Simulation summary

ZnGa2Te4 in I-42m, at 600 K
functional: r2SCAN+rVV10
frequency at 50% cumulative lattice thermal conductivity for 100 nm grains: 42 cm⁻¹
frequency at 90% cumulative lattice thermal conductivity for 100 nm grains: 79 cm⁻¹

Y2PdSi3(100) surface in Fmmm, #69, terminated by 1.5 Y (out of 2 Y), with PdSi3 beneath and, on the other side, terminated by 0.5 Y (out of 2 Y), with PdSi3 beneath
functional: r2SCAN
avg. surface energy γs: 1.76 J/m^2
isotropic part of the mean tensile surface stress: 0.0 N/m

BaRh2In3 in Cmcm, #63
functional: r2SCAN
minimum rhodium–indium bond distance d_min: 2.66 angstrom
minimum barium–indium bond distance d_min: 3.42 angstrom

AgAlSi3O8 in P-1
functional: r2SCAN
E_hull: 16 meV atom⁻¹
cohesive energy: 6.07 eV/atom
ρ_calc: 3.40 g/cm³

Nb2Rh3In2 in R-3m, #166
functional: r2SCAN
bare plasma frequency ωpl: 2.48 eV
Fermi velocity vF (rms): 3.69 ×10⁵ m/s
product of resistivity and mean free path: 32.8 ×10⁻¹⁶ Ω m²
lowest Drude plasma frequency: 2.31 eV
maximum plasma frequency: 2.78 eV
ρλ along the most favorable axis: 26.0 ×10⁻¹⁶ Ω m²

C3H3MnNaO6 in P2_13, #198
functional: r2SCAN+U+rVV10
average on-site plus induced spin moment μs per Mn: 5 μB

wurtzite AlN in P6_3mc, #186, cerium incorporated on the aluminum sublattice
functional: HSE06
PL FWHM (300 K, electron capture, initial charge +1): 0.60 eV

aragonite-type BaCO3
functional: HSE06
average volume per atom: 15.4 Å3/atom
expt.: volume = 15.23 Å³/atom (298 K, diffraction)

LiCo2Ge in Fm-3m, #225
functional: r2SCAN
modulus of rigidity: 105 GPa
modulus of elasticity: 249 GPa

α-Co2SiO4
functional: r2SCAN0
formation energy per atom: -2.41 eV/atom
expt.: formation enthalpy = -353 kcal/mol, or -2.19 eV/atom (single crystal, 298 K)

ScZrIn3 in P2_1/c, #14
functional: r2SCAN
bare plasma frequency ωpl: 1.95 eV
Fermi velocity vF (rms): 2.37 ×10⁵ m/s
product of resistivity and mean free path: 33.9 ×10⁻¹⁶ Ω m²
lowest Drude plasma frequency: 1.77 eV
maximum plasma frequency: 2.13 eV
ρλ along the most favorable axis: 28.8 ×10⁻¹⁶ Ω m²

ZnHfBi in P4/nmm, #129
functional: HSE06
D(E) averaged from about 0.2 eV below to about 0.2 eV above EF: 0.397 states/eV per atom

Y2AlSi2 in Immm
functional: r2SCAN
maximum first-shell Si–neighbour separation r_max: 2.625 angstrom

Ti6C3ON2 in C2/m
functional: r2SCAN
modulus of rigidity: 192 GPa
modulus of elasticity: 465 GPa
negative ratio of transverse to axial strain: 0.21
ρ_calc: 5.16 g/cm³
bulk modulus B: 268 GPa
universal anisotropic index: 0.01

SnZnTe2 in R3m, #160
functional: LDA
calculated bandgap: 0.00 eV

Ti3Te4 in C2/m, #12
functional: r2SCAN+rVV10
(ρλ)_max (worst transport axis): 124 ×10⁻¹⁶ Ω m²
spin polarisation of the current: 2 %